First-principles data

- MnPO4 (space group P-1, triclinic): r²SCAN+U Neel temperature 30 K, mean field temperature 50 K, Curie Weiss temperature -7.6 K, magnon bandwidth 8.1 meV, fastest magnon speed 3.1 km/s, slowest magnon speed 0.59 km/s [measured: MnPO4 (phase not stated): Curie-Weiss temperature = -53 K]
- NiAu2GeO4 (space group P2/m, monoclinic): r²SCAN+U Neel temperature 19 K, mean field temperature 34 K, Curie Weiss temperature -2.3 K, magnon bandwidth 15 meV, fastest magnon speed 3.6 km/s, slowest magnon speed 0.65 km/s
- CaFe2Ge3 (space group Cmcm): DFT-r2SCAN Neel temperature 1000 K, mean field temperature 1430 K, Curie Weiss temperature 223 K, magnon bandwidth 581 meV, fastest magnon speed 90 km/s, slowest magnon speed 71 km/s
- KTlMn2Br6 (space group C2/c): r²SCAN+U+rVV10 Neel temperature 7.7 K, mean field temperature 41 K, Curie Weiss temperature -44 K
- Ca3MnO4 (space group Cmmm, orthorhombic): r²SCAN+U Neel temperature 5.5 K, mean field temperature 15 K, Curie Weiss temperature -18 K, magnon bandwidth 1.6 meV, fastest magnon speed 0.79 km/s
- TaCo (space group Pnma, orthorhombic): DFT-r2SCAN (remark: The state that began with all its spins parallel has lost its moments, and lies 27 meV per spin above this order in r2SCAN, which is far less than parallel spins do in the model. So its spins don't follow the model, and none of these values can be relied on) Neel temperature 304 K, mean field temperature 388 K, Curie Weiss temperature -470 K, magnon bandwidth 339 meV, fastest magnon speed 130 km/s
- AgSnGeO5 (space group C2/c, monoclinic): DFT-r2SCAN Neel temperature 23 K, mean field temperature 34 K, Curie Weiss temperature -24 K, magnon bandwidth 20 meV, fastest magnon speed 13 km/s, slowest magnon speed 3.6 km/s
- Sc2Co (space group I4/mcm, tetragonal): DFT-r2SCAN Neel temperature 156 K, mean field temperature 204 K, Curie Weiss temperature 163 K, magnon bandwidth 92 meV, fastest magnon speed 9.9 km/s, slowest magnon speed 8.0 km/s
- KCrF4 (space group Cmcm, orthorhombic): r²SCAN+U Neel temperature 32 K, mean field temperature 82 K, Curie Weiss temperature -82 K, magnon bandwidth 14 meV, fastest magnon speed 7.0 km/s [measured: KCrF4 (α, Pnma): Néel temperature = 4 K (polycrystal, upper of two transitions, second at 2.5 K, magnetic susceptibility), Curie-Weiss temperature = -75 K (polycrystal, Curie-Weiss fit above 250 K, magnetic susceptibility)]
- CoAs2O6 (space group P-31m, trigonal): r²SCAN+U Neel temperature 19 K, mean field temperature 26 K, Curie Weiss temperature -27 K, magnon bandwidth 4.6 meV, fastest magnon speed 3.1 km/s, slowest magnon speed 2.2 km/s [measured: Néel temperature = 20 K]
- RbCrP2Se6S (space group C2, monoclinic): r²SCAN+rVV10 Neel temperature 8.9 K, mean field temperature 17 K, Curie Weiss temperature -21 K
- CaRuO4 (space group I4_1/amd, tetragonal): DFT-r2SCAN Neel temperature 40 K, mean field temperature 78 K, Curie Weiss temperature -89 K
- CoGeAsO6 (space group C2/c, monoclinic): r²SCAN+U Neel temperature 91 K, mean field temperature 118 K, Curie Weiss temperature -86 K, magnon bandwidth 16 meV, fastest magnon speed 11 km/s, slowest magnon speed 3.0 km/s
- LiCu3Ru2O6 (space group C2/m, monoclinic): DFT-r2SCAN Neel temperature 158 K, mean field temperature 372 K, Curie Weiss temperature 348 K, magnon bandwidth 216 meV, fastest magnon speed 4.6 km/s, slowest magnon speed 2.6 km/s
- Sc2Mg2Fe (space group I4/mmm): DFT-r2SCAN Neel temperature 786 K, mean field temperature 1200 K, Curie Weiss temperature 1140 K
- Cs2ReBr2Cl4 (space group I4/mmm): r²SCAN+rVV10 Neel temperature 25 K, mean field temperature 34 K, Curie Weiss temperature -52 K, magnon bandwidth 7.4 meV, fastest magnon speed 5.7 km/s, slowest magnon speed 3.2 km/s